Yttrium
First ionization energy: 6.22 eV

Zirconium
First ionization energy: 6.63 eV

Niobium
First ionization energy: 6.76 eV

Molybdenum
First ionization energy: 7.09 eV

Technetium
First ionization energy: 7.12 eV

Ruthenium
First ionization energy: 7.36 eV

Rhodium
First ionization energy: 7.46 eV

Palladium
First ionization energy: 8.34 eV

Silver
First ionization energy: 7.58 eV

Cadmium
First ionization energy: 8.99 eV